Formula; Space group; System; Functional; Remark; Calculated band gap [eV]; expt.
KPb3(B3O6)(SO4)2; P3; -; DD-r2SCANH with spin-orbit coupling; -; 6.50; -
Li7N2Cl; Imm2; -; r2SCANh; -; 3.14; -
silver tetrachloropalladate; P21/c; -; HSE06; -; 2.05; -
Mg2TiGeO6; R3; -; G0W0 with spin-orbit coupling; -; 5.86; -
In2ZrBr3Cl3; Cm; -; r2SCAN+rVV10; -; 2.28; -
antimony(III) phosphate; P21/m; -; G0W0 with spin-orbit coupling; -; 6.57; -
BaCl2; P-62m; start: r²SCAN; GW (G0W0 from r2SCAN); -; 7.33; -
LiBO2; P41212; -; HSE06; -; 9.64; LiBO2 (P21/c): optical gap 7.56 eV (vacuum-UV transmission cutoff)
rubidium fluorosilicate; Fm-3m; -; HSE06; -; 9.58; -
MgAgAs-type LuPtSb; -; -; WC; -; 0.00; -
rock-salt barium sulphide; -; at 4 gigapascals; PBE0; -; 3.72; BaS (NaCl type, Fm-3m) at ambient pressure: band gap 3.81 eV (single crystal, 2 K, indirect, X conduction band to Γ valence band)
Cs2CaYBr6; P-6m2; -; HSE06; -; 0.79; -
YNiGa3Ge; I4mm; -; r2SCAN; -; 0.00; -
Cs2HfF6; Cmcm; -; HSE06; -; 8.87; -
PbTiO2S; P4/mmm; -; HSE06; -; 0.80; -
Bi2SiO5; Cmc21; -; DD-r2SCANH with spin-orbit coupling; -; 4.49; -
Sn2S3Se; Pm; 2D sheet, 1-layer; HSEsol; -; 1.76; -
CsZrSCl7; P1; -; HSE06; -; 3.87; -
Tl3Bi2O4Br3; P4/mmm; -; r2SCANh; -; 2.52; -
K2S3; Cmc21; -; DD-r2SCANH; -; 3.30; -
Rb3LuBr6; P21/c; -; r2SCAN+rVV10; -; 5.14; -
CeFeGe3; I4mm; -; PBE; -; 0.00; band gap 0 eV (BaNiSn3 type, a metal, no gap)
L12 scandium trialuminide; -; -4.5% equibiaxial strain in (110), other strain components zero; PBEsol; -; 0.00; -
Sc2Zr2NS3; R3m; -; r2SCAN; -; 0.00; -
rock-salt magnesium sulphide; Fm-3m; -; GW (G0W0 from PBE); -; 4.19; -
Ca3Ni2Pb12; I4/mmm; -; r2SCAN; -; 0.00; -
c-boron phosphide; -; -; PBE+D4; -; 1.32; band gap 2.0 eV (300 K)
potassium hexafluoroaurate; R-3m; -; HSE06; -; 4.32; -
LaPd2Ge2; I4/mmm; -; revPBE; -; 0.00; band gap 0 eV (a metal, no gap)
HoZnBiO; P4/nmm; -; HSE06; 4f levels left out; 0.42; -
Nowotny–Juza lithium zinc nitride; -; -; HSE03; -; 1.76; band gap 1.98 eV (photoacoustic spectroscopy)
rock-salt lithium chloride; -; -; PBEsol; -; 6.29; band gap 9.4 eV (NaCl structure)